At the r2SCAN meta-GGA level, a neutral Se vacancy in Cu3VSe4 (P-43m) shows a vacancy-induced change in total magnetic moment of 0.00 μB.

At the r2SCAN+U level, KV3O5 (P21) shows a ρ_calc of 4.24 g cm⁻³ and an energy above the convex hull of competing phases of 12 meV atom⁻¹.

At the r2SCAN meta-GGA level, Th2VN3 (Immm, #71) shows an atomic volume of 15 Å³ per atom.

At the r2SCAN meta-GGA level, double perovskite K2NaAlH6 shows a formation energy per atom of -0.3 eV atom⁻¹.

At the GGA-PBEsol level, Li2PdH2 (I4/mmm, #139) shows a room-temperature resistivity of 11 μΩ-cm.

At the HSE06 hybrid DFT level, Cu3Ga3Se4Br4 (I222, #23) shows a calculated E_gap of 2.0 eV.

At the SevenNet-0 (machine-learned potential) level, MoAl3 (Pm-3m) shows a lowest optical-branch frequency at the BZ center (negative for an imaginary mode) of 65.58 cm^-1.

At the HSE06 hybrid DFT level, Li2BeSiS4 (I-4, #82) shows a calculated E_g^dir of 4.24 eV.

According to PBEsol on HSE06 bands+SOC, zincblende GaAs (F-43m, #216) (biaxially strained by -1.2% in the (001) plane) has an orientation-averaged electron mobility at 300 K of 8686 cm²/(V s), an average electron mobility in the strained plane at 300 K of 8772 cm²/(V s), an electron drift mobility at 300 K, perpendicular to the strain plane of 8512 cm²/(V s), a hole mobility μ_h at 300 K (averaged over directions) of 631.5 cm²/(V s), an average hole mobility in the strained plane at 300 K of 717.5 cm²/(V s) and a hole mobility perpendicular to the strained plane at 300 K of 459.5 cm²/(V s). In the lab, unstrained GaAs (F-43m) shows an electron mobility of 8500 cm²/(V s) (300 K, handbook's upper value for pure samples) and a hole mobility of 400 cm²/(V s) (300 K, handbook's upper value for pure samples).

According to GGA-PBE, NiFe2F8 (Immm) has an atomic volume of 13 Å³ per atom.

According to a calculation of effective masses (r2SCAN on HSE06's structure, without spin-orbit coupling), cubic SrSnO3 has a m_h* along the lightest direction of 1.87 m_e, a hole effective mass in the heaviest direction of 1.87 m_e, a splitting between the top two valence bands at the VBM of 0.00 eV, a minimum interband spacing to the next-higher band over near-edge electron states of 3.54 eV and a minimum energy spacing between the highest and second-highest valence bands near the band edge of 0.00 eV.

According to r2SCAN+D4, (C4N2Cl4)(Cl2)2 (P-1, #2) has an atomic volume of 21 Å³ per atom.